DFT (r2SCAN) predicts that Cu2Sb-type MnAlGe (P4/nmm) has an isochoric heat capacity (50 K) of 11.1 J/(mol K), an isochoric heat capacity (100 K) of 36.9 J/(mol K), an isochoric heat capacity (200 K) of 60.6 J/(mol K), an isochoric heat capacity (298 K) of 67.8 J/(mol K), an isochoric heat capacity (600 K) of 72.9 J/(mol K) and an isochoric heat capacity (1000 K) of 74.1 J/(mol K).

DFT (r2SCAN) gives SrCu₂GeSe₄ (Ama2, no. 40) an isochoric heat capacity (50 K) of 80.0 J/(mol K), an isochoric heat capacity (100 K) of 143.2 J/(mol K), an isochoric heat capacity (200 K) of 181.6 J/(mol K), an isochoric heat capacity (298 K) of 191.2 J/(mol K), an isochoric heat capacity (600 K) of 197.6 J/(mol K) and an isochoric heat capacity (1000 K) of 198.4 J/(mol K).

DFT (r2SCAN) gives ThCr2Si2-type SmIr₂Si₂ an isochoric heat capacity (50 K) of 30.5 J/(mol K), an isochoric heat capacity (100 K) of 65.5 J/(mol K), an isochoric heat capacity (200 K) of 99.0 J/(mol K), an isochoric heat capacity (298 K) of 111.5 J/(mol K), an isochoric heat capacity (600 K) of 121.0 J/(mol K) and an isochoric heat capacity (1000 K) of 123.5 J/(mol K).

DFT (r2SCAN) predicts that Ti₆O (P-31c, no. 163) has an isochoric heat capacity (50 K) of 19.6 J/(mol K), an isochoric heat capacity (100 K) of 72.8 J/(mol K), an isochoric heat capacity (200 K) of 130.9 J/(mol K), an isochoric heat capacity (298 K) of 151.9 J/(mol K), an isochoric heat capacity (600 K) of 168.0 J/(mol K) and an isochoric heat capacity (1000 K) of 172.2 J/(mol K).

r2SCAN+rVV10 predicts that Nb₂PdSe₂S₄ (C2/m, no. 12) has an isochoric heat capacity (50 K) of 45.0 J/(mol K), an isochoric heat capacity (100 K) of 109.8 J/(mol K), an isochoric heat capacity (200 K) of 179.1 J/(mol K), an isochoric heat capacity (298 K) of 201.6 J/(mol K), an isochoric heat capacity (600 K) of 218.7 J/(mol K) and an isochoric heat capacity (1000 K) of 222.3 J/(mol K).

Measurements on GeP (C2/m) find a heat capacity of 44.36 J/(mol K) (298.15 K, low-temperature calorimetry). r2SCAN+rVV10 predicts that GeP (R3m) has an isochoric heat capacity (50 K) of 10.6 J/(mol K), an isochoric heat capacity (100 K) of 22.8 J/(mol K), an isochoric heat capacity (200 K) of 37.8 J/(mol K), an isochoric heat capacity (298 K) of 43.6 J/(mol K), an isochoric heat capacity (600 K) of 48.2 J/(mol K) and an isochoric heat capacity (1000 K) of 49.2 J/(mol K).

DFT (r2SCAN) gives Ag2Pt3O8 (C2/m) an isochoric heat capacity (50 K) of 57 J/(mol K), an isochoric heat capacity (100 K) of 110 J/(mol K), an isochoric heat capacity (200 K) of 196 J/(mol K), an isochoric heat capacity (298 K) of 248 J/(mol K), an isochoric heat capacity (600 K) of 302 J/(mol K) and an isochoric heat capacity (1000 K) of 316 J/(mol K).

r2SCAN+U predicts that VSb₃(PO₄)₆ (P1, no. 1) has an isochoric heat capacity (50 K) of 71 J/(mol K), an isochoric heat capacity (100 K) of 204 J/(mol K), an isochoric heat capacity (200 K) of 411 J/(mol K), an isochoric heat capacity (298 K) of 537 J/(mol K), an isochoric heat capacity (600 K) of 724 J/(mol K) and an isochoric heat capacity (1000 K) of 796 J/(mol K).

DFT (r2SCAN) predicts that PbHfO₃ (Pbam, no. 55) has an isochoric heat capacity (50 K) of 31.0 J/(mol K), an isochoric heat capacity (100 K) of 59.0 J/(mol K), an isochoric heat capacity (200 K) of 90.0 J/(mol K), an isochoric heat capacity (298 K) of 104.5 J/(mol K), an isochoric heat capacity (600 K) of 118.5 J/(mol K) and an isochoric heat capacity (1000 K) of 122.5 J/(mol K).

DFT (r2SCAN) gives Y₃AuS₆ (P-1, no. 2) an isochoric heat capacity (50 K) of 61 J/(mol K), an isochoric heat capacity (100 K) of 137 J/(mol K), an isochoric heat capacity (200 K) of 207 J/(mol K), an isochoric heat capacity (298 K) of 228 J/(mol K), an isochoric heat capacity (600 K) of 244 J/(mol K) and an isochoric heat capacity (1000 K) of 247 J/(mol K).

r2SCAN+U gives NiGa₂CrO₆ (C2/c, no. 15) an isochoric heat capacity (50 K) of 18 J/(mol K), an isochoric heat capacity (100 K) of 64 J/(mol K), an isochoric heat capacity (200 K) of 141 J/(mol K), an isochoric heat capacity (298 K) of 184 J/(mol K), an isochoric heat capacity (600 K) of 229 J/(mol K) and an isochoric heat capacity (1000 K) of 242 J/(mol K).

DFT (r2SCAN) gives Cu₂InAlSe₂S₂ (P1, no. 1) an isochoric heat capacity (50 K) of 60.8 J/(mol K), an isochoric heat capacity (100 K) of 116.8 J/(mol K), an isochoric heat capacity (200 K) of 166.4 J/(mol K), an isochoric heat capacity (298 K) of 182.4 J/(mol K), an isochoric heat capacity (600 K) of 195.2 J/(mol K) and an isochoric heat capacity (1000 K) of 197.6 J/(mol K).

DFT (r2SCAN) gives NiAs-type CuSn an isochoric heat capacity (50 K) of 20.2 J/(mol K), an isochoric heat capacity (100 K) of 37.2 J/(mol K), an isochoric heat capacity (200 K) of 46.0 J/(mol K), an isochoric heat capacity (298 K) of 48.2 J/(mol K), an isochoric heat capacity (600 K) of 49.4 J/(mol K) and an isochoric heat capacity (1000 K) of 49.8 J/(mol K).

DFT (r2SCAN) gives Na₅Sn₂ (R-3m, no. 166) an isochoric heat capacity (50 K) of 83.3 J/(mol K), an isochoric heat capacity (100 K) of 137.9 J/(mol K), an isochoric heat capacity (200 K) of 163.8 J/(mol K), an isochoric heat capacity (298 K) of 169.4 J/(mol K), an isochoric heat capacity (600 K) of 173.6 J/(mol K) and an isochoric heat capacity (1000 K) of 174.3 J/(mol K).

DFT (r2SCAN) predicts that rhombohedral PrAlO₃ has an isochoric heat capacity (50 K) of 12.0 J/(mol K), an isochoric heat capacity (100 K) of 33.0 J/(mol K), an isochoric heat capacity (200 K) of 70.5 J/(mol K), an isochoric heat capacity (298 K) of 92.0 J/(mol K), an isochoric heat capacity (600 K) of 114.5 J/(mol K) and an isochoric heat capacity (1000 K) of 121.0 J/(mol K).

DFT (r2SCAN) predicts that BaMg₃GeN₄ (Cm, no. 8) has an isochoric heat capacity (50 K) of 23.4 J/(mol K), an isochoric heat capacity (100 K) of 65.7 J/(mol K), an isochoric heat capacity (200 K) of 134.1 J/(mol K), an isochoric heat capacity (298 K) of 171.0 J/(mol K), an isochoric heat capacity (600 K) of 207.9 J/(mol K) and an isochoric heat capacity (1000 K) of 218.7 J/(mol K).

DFT (r2SCAN) gives CaCuIrO₅ (P1, no. 1) an isochoric heat capacity (50 K) of 27.2 J/(mol K), an isochoric heat capacity (100 K) of 68.8 J/(mol K), an isochoric heat capacity (200 K) of 125.6 J/(mol K), an isochoric heat capacity (298 K) of 156.0 J/(mol K), an isochoric heat capacity (600 K) of 186.4 J/(mol K) and an isochoric heat capacity (1000 K) of 194.4 J/(mol K).

DFT (r2SCAN) predicts that ScIr₃B₄ (P6₃/m, no. 176) has an isochoric heat capacity (50 K) of 26.4 J/(mol K), an isochoric heat capacity (100 K) of 69.6 J/(mol K), an isochoric heat capacity (200 K) of 124.0 J/(mol K), an isochoric heat capacity (298 K) of 153.6 J/(mol K), an isochoric heat capacity (600 K) of 185.6 J/(mol K) and an isochoric heat capacity (1000 K) of 194.4 J/(mol K).

DFT (r2SCAN) predicts that In₃S₄ (Fd-3m, no. 227) has an isochoric heat capacity (50 K) of 58.1 J/(mol K), an isochoric heat capacity (100 K) of 114.1 J/(mol K), an isochoric heat capacity (200 K) of 154.0 J/(mol K), an isochoric heat capacity (298 K) of 165.2 J/(mol K), an isochoric heat capacity (600 K) of 172.2 J/(mol K) and an isochoric heat capacity (1000 K) of 173.6 J/(mol K).

r2SCAN+rVV10 gives Ba₂NBr (R-3m, no. 166) an isochoric heat capacity (50 K) of 49.2 J/(mol K), an isochoric heat capacity (100 K) of 76.4 J/(mol K), an isochoric heat capacity (200 K) of 91.6 J/(mol K), an isochoric heat capacity (298 K) of 95.6 J/(mol K), an isochoric heat capacity (600 K) of 98.8 J/(mol K) and an isochoric heat capacity (1000 K) of 99.2 J/(mol K).

In experiments on CaFe2O4 (Pnma), the heat capacity is 153.6 J/(mol K) (298 K). r2SCAN+U predicts that CaFe₂O₄ (Cmcm, no. 63) has an isochoric heat capacity (50 K) of 12.6 J/(mol K), an isochoric heat capacity (100 K) of 49.7 J/(mol K), an isochoric heat capacity (200 K) of 109.9 J/(mol K), an isochoric heat capacity (298 K) of 137.9 J/(mol K), an isochoric heat capacity (600 K) of 163.8 J/(mol K) and an isochoric heat capacity (1000 K) of 170.8 J/(mol K).

DFT (r2SCAN) gives SrP₃ (C2/m, no. 12) an isochoric heat capacity (50 K) of 22.8 J/(mol K), an isochoric heat capacity (100 K) of 49.2 J/(mol K), an isochoric heat capacity (200 K) of 76.8 J/(mol K), an isochoric heat capacity (298 K) of 87.6 J/(mol K), an isochoric heat capacity (600 K) of 96.4 J/(mol K) and an isochoric heat capacity (1000 K) of 98.4 J/(mol K).

r2SCAN+U gives Na₂NiV₂O₄F₆·2H₂O (P2₁/c, no. 14) an isochoric heat capacity (50 K) of 57 J/(mol K), an isochoric heat capacity (100 K) of 164 J/(mol K), an isochoric heat capacity (200 K) of 298 J/(mol K), an isochoric heat capacity (298 K) of 365 J/(mol K), an isochoric heat capacity (600 K) of 443 J/(mol K) and an isochoric heat capacity (1000 K) of 475 J/(mol K).

r2SCAN+U predicts that MnZr(BO₃)₂ (R-3, no. 148) has an isochoric heat capacity (50 K) of 18 J/(mol K), an isochoric heat capacity (100 K) of 62 J/(mol K), an isochoric heat capacity (200 K) of 124 J/(mol K), an isochoric heat capacity (298 K) of 160 J/(mol K), an isochoric heat capacity (600 K) of 212 J/(mol K) and an isochoric heat capacity (1000 K) of 234 J/(mol K).